Calculated properties

## hcp hafnium (Hf)
PET-OMAD-S (machine-learned potential) results
average linear CTE at 300 K: 7.997 ×10⁻⁶ K⁻¹
Grüneisen constant γ at 300 K: 1.214
isobaric heat capacity at 300 K: 24.70 J/(mol K)
S(298.15 K): 45.81 J/(mol K)
observed: linear thermal expansion coefficient = 5.9 10⁻⁶/K (α (hcp), 273 to 873 K, isotropic average), Grüneisen parameter = 0.98, heat capacity = 25.7 J/(mol K) (298.15 K, evaluated compilation), standard entropy = 43.6 J/(mol K) (298.15 K, evaluated compilation)

## Be22Hf6Li (Fm-3m, #225)
a learned potential, harmonic, at constant volume, on a structure that the potential relaxed and DFT didn't results
harmonic vibrational heat capacity at T = 298 K using a machine-learning force field (MLFF): 519 J/(mol K)

## GeMgYb (Pnma, #62)
r²SCAN, harmonic results
vibrational entropy S_vib at 298 K (r2SCAN): 111.9 J/(mol K)
DFT (r2SCAN) frequency of the lowest-lying period-doubling lattice mode (imaginary taken as negative): 46 cm-1
r2SCAN frequency of the highest-lying Γ phonon before the LO-TO correction: 265 cm-1
centre of gravity of the r²SCAN vibrational density of states: 147 cm-1
zero-point energy (r2SCAN): 27.3 meV/atom
max. imag. phonon freq. (r2SCAN, listed as negative, 0 if none): 0 cm-1

## ScPtAl (P-62m)
r²SCAN, harmonic results
high-to-low edge ratio of the lowest-lying vibrational band gap at the r2SCAN level (1 if no gap opens): 1.1
zero-point energy (r2SCAN): 34.2 meV/atom
vibrational entropy S_vib at 298 K (r2SCAN): 96.6 J/(mol K)

## SrIn2Ga2 (I4/mmm), element: Sr
PBEsol, harmonic results
top-to-bottom frequency ratio of the lowest-lying gap in the PBEsol phonon spectrum (1 when there is no gap): 1.37
ZPE (PBEsol): 20.1 meV/atom
PBEsol vibrational entropy S_vib at 298 K: 221.0 J/(mol K)
PBEsol strontium phonon band center: 83 cm-1
strontium mean force constant ⟨F⟩ calculated with PBEsol: 38 N/m
DFT-PBEsol per-axis ⟨u²⟩^(1/2) of Sr at T = 0 K: 0.0499 angstrom

## NaCl-type scandium bismuthide (ScBi)
PBEsol results
average linear CTE at 300 K: 12.21 ×10⁻⁶ K⁻¹
Grüneisen constant γ at 300 K: 1.562
isobaric heat capacity at 300 K: 49.12 J/(mol K)
S(298.15 K): 81.22 J/(mol K)

## AgCl2Na (P4/mmm, #123)
PET-OMAD-S (machine-learned potential) results
average linear CTE at 300 K: 32.42 ×10⁻⁶ K⁻¹
Grüneisen constant γ at 300 K: 2.083
isobaric heat capacity at 300 K: 102.28 J/(mol K)
S(298.15 K): 168.32 J/(mol K)

## Br2KRb (P4/mmm, #123)
PBEsol results
average linear CTE at 300 K: 40.51 ×10⁻⁶ K⁻¹
Grüneisen constant γ at 300 K: 1.648
isobaric heat capacity at 300 K: 104.44 J/(mol K)
S(298.15 K): 206.28 J/(mol K)

## Co2Si2Zr (I4/mmm, #139)
PET-OMAD-S (machine-learned potential) results
frequency of the lowest Γ-point optical mode (negative values denote imaginary frequencies): 171.1 cm-1
average linear CTE at 300 K: 8.536 ×10⁻⁶ K⁻¹
Grüneisen constant γ at 300 K: 1.738
isobaric heat capacity at 300 K: 107.45 J/(mol K)
S(298.15 K): 113.65 J/(mol K)

## CeO6U2 (P-1, #2)
PET-OMat, harmonic, on a structure that the potential relaxed and DFT didn't results
ω_upper/ω_lower of the lowest phonon gap (MLIP, 1 if none): 1
zero-point vibrational energy (ZPVE) from a machine-learning interatomic potential: 51.7 meV/atom
vibrational contribution to the entropy at T = 298 K (ML potential): 209.7 J/(mol K)

## RbLuF4 (P21/m)
PBEsol, quasi-harmonic to first order, at constant pressure, with the electrons' part, if any results
constant-pressure heat capacity at 300 K calculated with PBEsol: 138.0 J/(mol K)

## Li4O5W (P-1, #2)
r²SCAN+U, harmonic results
r2SCAN+U top-to-bottom frequency ratio of the first phonon gap (1 if gapless): 1
phonon zero-point energy EZP from r2SCAN with a Hubbard U correction: 72.6 meV/atom
r2SCAN+U vibrational entropy S_vib at 298 K: 164 J/(mol K)